At the r²SCAN level, cubic IrScBa2O6 (space group Fm-3m) (300 K) shows a frequency below which heat is carried in 100 nm grains (50%) of 85 cm-1 and a frequency below which heat is carried in 100 nm grains (90%) of 259 cm-1.
According to r²SCAN+U+rVV10, monoclinic CrF5 (space group P21) has a mean Bader basin volume (Cr) of 5.9 Å³ and a mean Bader basin volume (F) of 13.8 Å³.
At the LDA level, spinel WAg2O4 shows a lattice constant a of 9.119 Å. As measured, it has a = 9.35 Å (powder).
According to r²SCAN+rVV10, orthorhombic BiCdCa2P (space group Cmc21) has an electron mass (along b) of 0.14 m_e, an electron mass (along c) of 0.17 m_e and an electron mass (along a) of 0.20 m_e.
At the r²SCAN level, double perovskite IrNd2NaO6 (600 K) shows a cubic forces at classical thermal displacements percent of harmonic of 24, a four phonon percent of heat carrying phonons scattering of 10 and a tunnelling percent of conductivity of 27.
According to r²SCAN+rVV10, amorphous Zr40Bi34Te26 oxide (remark: a learned potential made the glass; this method failed its lab check; its conductivities tend to be low) has a Allen-Feldman thermal conductivity (600 K) of 0.661 W/(m K).
According to LDA, a 2D sheet of SiS2 (parallel-stacked bilayer, S on top of S) has an ionization energy of 6.59 eV.
At the r²SCAN and r²SCAN+rVV10 level, monoclinic CaSr3Ba2Te6 (space group C2/m) shows a static dielectric constant of 11.3.
At the r²SCAN level, tetragonal Mn2B (space group I4/mcm) shows a largest atomic moment of 2.62 μB, a magnetisation of 0.00 T, a size of the spin polarisation at Fermi level of 0.00 % and a lead of parallel spins over the best other order of -279 meV per magnetic atom.
At the r²SCAN+U level, monoclinic CrS2IO8 (space group C2/m) shows an electron effective mass of 1.10 electron masses.
According to HSE06, monoclinic InKCs2Br3Cl (space group Pm) (remark: doubtful: it includes the strain energy of another functional's geometry) has an energy of mixing from Cs2KInBr4 and Cs2KInCl4 in the P2/m structure of 1.361 meV/atom.
At the r²SCAN level, monoclinic Pd3GdAs2 (space group C2/m) shows a nearest neighbours (Pd–As) of 2.40 Å, a nearest neighbours (Gd–As) of 3.08 Å and a nearest neighbours (Gd–Pd) of 3.12 Å.
According to r²SCAN+rVV10, Pnma Co2Si(100) on Fdd2 Sr3P4(010) (remark: this method failed a lab check: work of separation) has a work of separation of 2.15 J/m².
According to r²SCAN, tetragonal Ga5CoU (space group P4/mmm) ((001) plane strained biaxially by +1%) has a volume of 16.9 Å³ per atom. Measurements on unstrained Ga5CoU (P4/mmm) find a volume of 17.21 Å³/atom (diffraction).
At the r²SCAN level, orthorhombic GaZn2Co (space group Pmmn) shows a quadrupole coupling size (Zn) of 5.36 MHz, a highest NQR line (Zn) of 1.50 MHz, a field gradient Vzz (Ga) of 5.76 ×10²¹ V/m², a field gradient's asymmetry (Ga) of 0.36, a quadrupole coupling size (Ga) of 23.8 MHz and a highest NQR line (Ga) of 12.1 MHz.
At the HSE06 + SOC level, the interface of InAs1−xPx (x = 0.625) with InxAl1−xAs (x = 0.4375), coherently strained to (001)-oriented InP shows an electron barrier from the first layer into the second of 0.490 eV, a hole barrier from the first layer into the second of 0.082 eV, a calculated first layer's gap of 0.956 eV and a calculated second layer's gap of 1.528 eV.
According to HSE06, cubic NbRhBa2O6 (space group Fm-3m) has a calculated least direct gap of 2.83 eV and a calculated band gap with spin-orbit coupling of 2.77 eV.
According to r²SCAN, orthorhombic W5Nb (space group Cmmm) has a unscreened plasma energy of free electrons of 6.84 eV, a plasmonic quality −ε1/ε2 at 633 nm of 0.04, a sunlight absorbed by an opaque piece of 37 %, a daylight through a 10 nm film of 19 % and a mean interband ε2 from 800 to 2500 nm of 28.
According to optB86b-vdW, rhombohedral Zn5Se4S (space group R3m) has a volume of 22.4 Å³ per atom.
At the r²SCAN level, Cr2AlC (space group R-3m) shows a log moment slope with log volume of 1.46 and a hydrostatic bulk modulus of 136 GPa. Measurements on Cr2AlC (P63/mmc) find a bulk modulus of 138 GPa (sound velocities).
At the r²SCAN level, CsLiZnO2 (space group I-4m2) shows an electron effective mass of 0.35 electron masses.
According to r²SCAN, tetragonal Ga2CoSe4 (space group I-4) (600 K) has a median free path (heat carriers) of 53 nm, a median speed (heat carriers) of 2.1 km/s and a median lifetime (heat carriers) of 24 ps.
At the r²SCAN level, U2RuC2 (space group I4/mmm) shows a mean on site force constant (U) of 236 N/m, a mean on site force constant (Ru) of 127 N/m and a mean on site force constant (C) of 139 N/m.
According to r²SCAN+rVV10, triclinic C14H18Br2N2S2 (space group P-1) has a quadrupole coupling size (S) of 27.4 MHz, a highest NQR line (S) of 14.5 MHz, a field gradient Vzz (Br) of 80.5 ×10²¹ V/m², a field gradient's asymmetry (Br) of 0.04, a quadrupole coupling size (Br) of 601 MHz and a highest NQR line (Br) of 301 MHz.